Within DFT-r2SCAN, monoclinic Nb5SnSe8 (010) [C2/m, no. 12] (Nb5SnSe8 termination above Nb5SnSe8) is found to have an E_surf of 0.71 J m-2.
orthorhombic TiPb3O6 [Cmc21, no. 36] was studied in r²SCAN+rVV10, where its volume per atom equals 15.2 Å³/atom.
Within DFT-r2SCAN, tetragonal Al5PtNi4 [P4/mmm, no. 123] is found to have a second-order elastic constant C11 of 221 GPa, a second-order elastic constant C12 of 159 GPa, a second-order elastic constant C13 of 163 GPa, a second-order elastic constant C33 of 228 GPa, a second-order elastic constant C44 of 122 GPa and a second-order elastic constant C66 of 122 GPa.
Within DFT-r2SCAN, Sc4Cd3Al [P4/mmm] is found to have a number of electrons in occupied 3d states per Sc atom of 2.0, a Sc 3d-band center vs. E_F (occupied states) of -1.52 eV, a number of electrons in occupied 4d states per Cd atom of 9.9, a Cd 4d-band center vs. E_F (occupied states) of -9.04 eV, a number of electrons in occupied 3p states per Al atom of 2.7 and an Al 3p-band center vs. E_F (occupied states) of -2.49 eV.
Within DFT-r2SCAN, orthorhombic RhNiGe [Pnma, no. 62] is found to have a partial DOS of Ni 3d states at E_F per eV and Ni atom of 0.79, a partial DOS of Rh 4d states at E_F per eV and Rh atom of 0.82, a partial DOS of Ge 4s states at E_F per eV and Ge atom of 0.041 and a partial DOS of Ge 4p states at E_F per eV and Ge atom of 0.28.
melilite-type FeBa2Ge2O7 was studied in r²SCAN+U, where its antiferromagnetic ordering temperature equals 3.5 K, its magnetic transition temperature from mean-field theory (MFT) equals 8.7 K, its paramagnetic Curie temperature θ_p equals -9.4 K, its magnon bandwidth equals 1.1 meV and its largest spin-wave velocity equals 0.73 km s⁻¹.
Within r²SCAN+rVV10, tetragonal BeSiSb2 [I-42d, no. 122] is found to have a D_calc of 4.79 g/cm^3, a ΔE vs. competing phases of 39 meV/atom and an E_coh per atom of 3.53 eV per atom.
L21 InAg2Er was studied in DFT-r2SCAN, where its partial DOS of Er 5d states at E_F per eV and Er atom equals 0.71, its partial DOS of Ag 4d states at E_F per eV and Ag atom equals 0.046, its partial DOS of In 5s states at E_F per eV and In atom equals 0.020 and its partial DOS of In 5p states at E_F per eV and In atom equals 0.32.
tetragonal Au5SiSb [P4/mmm, no. 123] was studied in DFT-r2SCAN, where its Im ε_inter at ħω = 3 eV equals 13 and its Im ε_inter at ħω = 5 eV equals 5.3.
Within MS1, hexagonal ZrTaCN [P63mc, no. 186] is found to have a formation enthalpy of -1.01 eV per atom.
Within DFT-r2SCAN, triclinic Zr3Y4O12 [P1, no. 1] (remark: signs depend on the cell's orientation) is found to have a piezoelectric constant e11 of 0.08 C/m², a piezoelectric constant e12 of 0.20 C/m², a piezoelectric constant e13 of 0.02 C/m², a piezoelectric constant e14 of -0.02 C/m², a piezoelectric constant e15 of -0.06 C/m² and a piezoelectric constant e16 of -0.11 C/m².
Within mBEEF, orthorhombic Co8InSiAl6 [Fmmm, no. 69] (non-spin-polarized) is found to have an electronic density of states near the Fermi level (within about 0.4 eV) of 0.566 states/eV per atom.
Within DFT-HSE06, Pt in place of Ti at the interface of C54-TiSi2(010) on Si(001) (1.35×10¹⁴ per cm²) (remark: another sort of site lies lower; an idealized interface; the same calculation in r2SCAN failed its lab check) is found to have an electron barrier change due to interface doping, Φ_Bn(doped) − Φ_Bn(clean) of 0.06 eV.
LaRu4B4 [P42/n] was studied in DFT-r2SCAN, where its formation enthalpy equals -0.53 eV per atom.
tetragonal SnNi4La2Ge3 [P-4m2, no. 115] was studied in DFT-r2SCAN, where its σ_abs/V for a small spherical nanoparticle in water at λ = 400–700 nm equals 19 μm²/μm³ and its σ_abs/V for a small spherical nanoparticle in water at λ = 700–1350 nm equals 7.9 μm²/μm³.
Within DFT-r2SCAN, monoclinic AuAgPd [C2/m, no. 12] is found to have an Im ε_inter at ħω = 3 eV of 9.5 and an Im ε_inter at ħω = 5 eV of 4.6.
Within r²SCAN+rVV10, orthorhombic Cu2TaSrAs3 [Pnma, no. 62] is found to have a volume per atom of 19.0 Å³/atom.
Within DFT-r2SCAN, hexagonal GaCo3Mg2 [P63/mmc, no. 194] is found to have a partial DOS of Co 3d states at E_F per eV and Co atom of 0.40, a partial DOS of Ga 4s states at E_F per eV and Ga atom of 0.012 and a partial DOS of Ga 4p states at E_F per eV and Ga atom of 0.29.
Within r²SCAN+U, tetragonal MnZrAs2O8 [I-4m2, no. 119] is found to have a net spin moment of 0.00 μ_B/atom.
Within GFN1-xTB (tight binding), tetragonal Al4PAs3 [P-4m2, no. 115] ((001) biaxial strain, ε = +3%) is found to have a ΔE vs. the undeformed cell of 9.181 meV/atom and a mean in-plane stress (negative in compression) of 2.170 GPa.
Within r²SCAN with HSE06 band edges, Cl substituting for O in triclinic WO3 [P-1, no. 2] (2i site at (0.22, 0.03, 1.01), under the growth conditions most favorable for the defect) (remark: further charges may be stable) is found to have an energy of formation for net charge +1 with the electron chemical potential at the VBM of -1.65 eV.
cubic SnNb3 was studied in DFT-PBEsol, where its volume per atom equals 18.1 Å³/atom. In the lab, SnNb3 (Pm-3n) shows a volume of 18.64 Å³/atom (diffraction).
Within HSE06+D3(BJ), tetragonal Bi4Ge3O12 [I4/mmm, no. 139] ([110] axis strained uniaxially by +3%) is found to have a calculated smallest direct gap of 3.113 eV and a median optical transition energy of 7.886 eV. Experimentally, unstrained Bi4Ge3O12 (eulytite, I-43d) has a band gap of 4.1 eV (298 K, approximate value).
orthorhombic V2NaO5 [Pmn21, no. 31] was studied in r²SCAN+U shifted to the HSE06 gap, where its calculated onset energy in excess of the band gap E_g equals 0.10 eV, its E_onset (direct absorption, α = 10/μm) equals 2.21 eV and its absorption coefficient at 589 nm from direct transitions equals 0.00 per μm.
rhombohedral FeBiO3 [R3c, no. 161] (absolute temperature 300 K) was studied in r²SCAN+U, where its phonon thermal conductivity along the a axis equals 3.9 W m⁻¹ K⁻¹, its b-axis lattice thermal conductivity equals 3.9 W m⁻¹ K⁻¹ and its lattice thermal conductivity κ_l in the c direction equals 3.7 W m⁻¹ K⁻¹. In experiments on it, the thermal conductivity is 2.17 W/(m K) (295 K, optothermal Raman thermometry).
monoclinic VBiO3 [P21/c, no. 14] was studied in r²SCAN+U, where its compression modulus equals 179 GPa. Measurements on VBiO3 (Pm-3m) find a bulk modulus of 165 GPa (synchrotron powder XRD on decompression in a diamond anvil cell).
tetragonal ZnCo2 [I4/mmm, no. 139] was studied in DFT-r2SCAN, where its spectral width of the hyperbolic regime equals 0.00 eV and its avg. Im ε_inter for λ from 800 to 2500 nm equals 18.
Within r²SCAN+rVV10, tetragonal Ga2BaSe4 [I422, no. 97] is found to have an effective mass of holes in the a–b plane of 0.96 m_0 and an effective hole mass along the crystallographic c axis of 1.1 m_0.
tetragonal HgCu3Au4 [I4/mmm, no. 139] was studied in DFT-HSE06, where its volume per atom equals 15.9 Å³/atom.
Within Eliashberg theory (on r²SCAN's linear response, with PBEsol's spin-orbit correction), tetragonal MoTa4 [I4/m, no. 87] is found to have an electronic heat capacity coefficient calculated with r2SCAN, after any correction for spin-orbit interaction of 21.64 mJ/(mol K²), an anisotropic Migdal–Eliashberg critical temperature T_c (r²SCAN, SOC-corrected where applicable) of 4.2 K, a λ_e-ph of 0.69, an isotropic Eliashberg T_c of 4.0 K, a relative spread of the superconducting gap over the Fermi surface (r2SCAN, with any SOC correction) of 34 % and a defect-free London length λ_L calculated with r2SCAN, including the spin-orbit correction if any of 44 nm.
Mn3NpO6F2 [C2/m] was studied in r²SCAN+U, where its electron band mass equals 2.50 m_0.
rhombohedral MoTi3C4 [R-3m, no. 166] was studied in DFT-r2SCAN, where its second-order elastic constant C11 equals 567 GPa, its second-order elastic constant C12 equals 137 GPa, its second-order elastic constant C13 equals 157 GPa, its second-order elastic constant C33 equals 544 GPa, its second-order elastic constant C44 equals 212 GPa and its second-order elastic constant C14 equals -18.2 GPa.